Computed values

Compound & Symmetry & Case & Functional & Remark & Highest phonon wavenumber at q = 0 (without LO–TO splitting) [1/cm] & experimental value \\
\hline
Pb₂Hg₂SeTe₃ & R-3m, rhombohedral & - & MACE-MPA-0 (machine-learned potential) & without LO-TO splitting & 114 & - \\
AlB2P3 & P3m1 & +0.75% uniaxial strain along [0001] & DFT (PBEsol) & without LO-TO splitting & 739 & - \\
BaZr(AsO4)2 & C2/m & - & r2SCAN meta-GGA & without LO-TO splitting & 951 & - \\
NiCuP₂ & P-3m1, trigonal & - & DFT-LDA & without LO-TO splitting & 323 & - \\
Pd2Cu3 & C2/m & - & MACE-MPA-0 (machine-learned potential) & without LO-TO splitting & 202 & - \\
(NO₂)AsF₆ & C2/m, monoclinic & - & r²SCAN+rVV10 & has imaginary modes; without LO-TO splitting & 2446 & - \\
Li2NiW2O8 & P-1 & - & r²SCAN+U & without LO-TO splitting & 917 & highest zone-centre phonon = 915 cm⁻¹ (powder, infrared absorption) \\
CaSn₂ & P-3m1, trigonal & uniaxial [11-20] strain of +4.5%, laterally clamped & DFT-LDA & without LO-TO splitting & 160 & - \\